Calculated properties

Q: What does MS2 give for Fe3Si [Fm-3m]?
A: The spin moment of iron is 2.44 Bohr magnetons.
When it is measured, the ordered moment is 2.2 μB (for Fe).